{"formula": "chalcopyrite silver aluminium sulfide", "case": "substitutional Sr impurity at the Ag site (Sr_Ag), optimal growth conditions for forming the defect", "xc": "r2SCAN with HSE06 band edges", "remark": "further charges may be stable", "formation energy at the VBM for charge state +1 [eV]": -0.05, "formation energy at the VBM for charge state 0 [eV]": 3.04}
{"formula": "La2MgZn16", "sg": "R3m", "xc": "r2SCAN", "mean Bader effective charge QB of La [e]": 1.37, "mean Bader effective charge QB of Mg [e]": 1.53, "mean Bader effective charge QB of Zn [e]": -0.27}
{"formula": "La2Mn2Ge2N", "sg": "C2/m", "xc": "r2SCAN", "shear modulus [GPa]": 52.8, "elastic modulus [GPa]": 130, "ν": 0.23, "theoretical density [g cm⁻³]": 6.62, "K [GPa]": 80.2, "universal elastic anisotropy (AU)": 0.51}
{"formula": "Mn2GaCrO6", "sg": "P1", "xc": "r2SCAN+U shifted to the HSE06 gap", "computed onset–gap separation (E_onset − E_gap) [eV]": 0.02, "absorption threshold for vertical transitions at α = 10 μm⁻¹ [eV]": 2.68, "coefficient of direct absorption for 589 nm light [per μm]": 0.00, "η_max of an ideal 0.5 μm thick solar cell (direct transitions only) [%]": 10.7}
{"formula": "ScVSi", "sg": "P4/nmm", "xc": "r2SCAN", "plasma energy ħω_p [eV]": 3.39, "root-mean-square Fermi velocity [×10⁵ m/s]": 3.85, "bulk resistivity × electron mean free path [×10⁻¹⁶ Ω m²]": 17.3, "smallest intraband plasma frequency [eV]": 2.56, "largest principal plasma frequency [eV]": 3.73, "resistivity scaling figure of merit ρλ for the best axis [×10⁻¹⁶ Ω m²]": 14.6}
{"formula": "Fe6Ga2C", "sg": "P4/mmm", "xc": "r2SCAN", "electric field gradient Vzz at Ga [×10²¹ V/m²]": 1.88, "gallium electric field gradient (EFG) asymmetry parameter": 0.00, "abs(CQ) for Ga [MHz]": 7.77, "highest zero-field quadrupole resonance frequency of the Ga nuclei [MHz]": 3.89, "electric field gradient Vzz at C [×10²¹ V/m²]": -0.42, "carbon electric field gradient (EFG) asymmetry parameter": 0.00}
{"formula": "Sr6Te3SeS2 (131) surface", "sg": "C2/m", "case": "outermost layer Sr6Te3SeS2, subsurface Sr6Te3SeS2, from the bulk band edges", "xc": "HSE06", "surface ionization potential (IP) [eV]": 4.65}
{"formula": "RbSr2Nb3O10", "sg": "P4/mmm", "xc": "r2SCAN", "elastic constant C11 [GPa]": 284, "elastic constant C12 [GPa]": 41.5, "elastic constant C13 [GPa]": 51.9, "elastic constant C33 [GPa]": 114, "elastic constant C44 [GPa]": 5.8, "elastic constant C66 [GPa]": 72.5}
{"formula": "Rb2TeSe4", "sg": "C2/m", "xc": "HSE06", "optical permittivity ε_opt": 6.75, "optical index n": 2.60, "birefringence": 0.645, "normal-incidence reflectivity from ε∞": 0.197, "electronic polarizability αe [Å³ per formula unit]": 35.0}
{"formula": "NaAg2YCl6", "sg": "R-3", "xc": "HSE06", "computed bandgap energy [eV]": 4.77}
{"formula": "Ba2Cd3Bi4", "sg": "Cmce", "xc": "r2SCAN+rVV10", "plasma energy ħω_p [eV]": 2.85, "root-mean-square Fermi velocity [×10⁵ m/s]": 5.38, "bulk resistivity × electron mean free path [×10⁻¹⁶ Ω m²]": 39.5, "smallest intraband plasma frequency [eV]": 1.30, "largest principal plasma frequency [eV]": 4.43, "resistivity scaling figure of merit ρλ for the best axis [×10⁻¹⁶ Ω m²]": 19.3}
{"formula": "Hg3Zn4S7", "sg": "I-4m2", "xc": "LDA", "conduction-band effective mass [mₑ]": 0.08}
{"formula": "bixbyite lanthana", "case": "O vacancy defect (Vac_O)", "xc": "r2SCAN with HSE06 band edges", "unpaired electron count at charge +2": 0.00, "unpaired electron count at charge +1": 1, "unpaired electron count at charge 0": 0.00, "unpaired electron count at charge -1": 1}
{"formula": "Fe5Al6 (001) surface", "sg": "Immm", "xc": "r2SCAN+rVV10", "γ_surf [J/m^2]": 2.07}
{"formula": "Sc2Hf3TiN6", "sg": "C2/m", "xc": "r2SCAN", "λ at the reflectance dip [nm]": 390, "reflectivity at the bottom of the spectral dip [%]": 11}
{"formula": "HfZrO4", "sg": "Cmmm", "case": "Ge on Zr's site, in the growth that favours it most", "xc": "r2SCAN with HSE06 band edges", "formation energy at the VBM for charge state +2 [eV]": 0.41, "formation energy at the VBM for charge state +1 [eV]": 0.17, "formation energy at the VBM for charge state 0 [eV]": 0.90, "formation energy at the VBM for charge state -1 [eV]": 5.21, "formation energy at the VBM for charge state -2 [eV]": 8.69}
{"formula": "LaAg3Al2", "sg": "P6/mmm", "case": "(11-21) surface, ending in half a plane of Ag over LaAg2Al2", "xc": "r2SCAN", "workfunction [eV]": 3.61}
{"formula": "MnNiRuGa", "sg": "F-43m", "xc": "r2SCAN", "shear modulus [GPa]": 91.4, "elastic modulus [GPa]": 237, "ν": 0.30, "theoretical density [g cm⁻³]": 9.25, "K [GPa]": 194, "universal elastic anisotropy (AU)": 0.63}
{"formula": "Ca2PtAl", "sg": "R3m", "xc": "r2SCAN+rVV10", "5d orbital population per Pt atom (occupied states)": 9.3, "occupied Pt 5d band center relative to the Fermi level [eV]": -3.65, "3p orbital population per Al atom (occupied states)": 2.7, "occupied Al 3p band center relative to the Fermi level [eV]": -2.60}
{"formula": "TlRu(SO4)2", "sg": "R-3", "xc": "r2SCAN", "Weiss temperature [K]": -2.9}
{"formula": "rocksalt lithium chloride", "case": "geometry optimized with r2SCAN", "expt.": "refractive index 1.663 (at 589 nm, grain immersion in white light)", "xc": "r2SCAN with independent particles and r2SCAN's gap, at long wavelengths", "optical index n": 1.74, "birefringence": 0.000}
{"formula": "Co4NiAu", "sg": "P4/mmm", "xc": "r2SCAN", "wavenumber of the lowest-lying optical phonon at the Brillouin zone centre (negative if imaginary) [cm^-1]": 67.55}
{"formula": "3R-molybdenum disulphide", "sg": "R3m", "xc": "r2SCAN+rVV10", "F_vib(50 K) [meV per atom]": 55, "F_vib(100 K) [meV per atom]": 54, "F_vib(200 K) [meV per atom]": 45, "F_vib(298 K) [meV per atom]": 27, "F_vib(600 K) [meV per atom]": -64, "F_vib(1000 K) [meV per atom]": -243}
{"formula": "CuH", "sg": "P63mc", "case": "electrons", "xc": "r2SCAN+SOC", "remark": "The undoped crystal's own electrons and holes change the coefficient by 10 μV/K or more up to 10¹⁸ per cm³ at 600 K and up to 10¹⁹ at 900 K, and the second set's often at heavier doping and lower temperature too. Those values hang on the gap, and on giving electrons and holes the same relaxation time. r2SCAN usually makes a gap too narrow. HSE06 gives these bands a gap of 1.46 eV", "Seebeck coefficient at 900 K and a carrier concentration of 1e+18 cm⁻³ [uV/K]": -172, "Seebeck coefficient at 900 K and a carrier concentration of 1e+19 cm⁻³ [uV/K]": -401, "Seebeck coefficient at 900 K and a carrier concentration of 1e+20 cm⁻³ [uV/K]": -240, "Seebeck coefficient at 900 K and a carrier concentration of 1e+21 cm⁻³ [uV/K]": -81}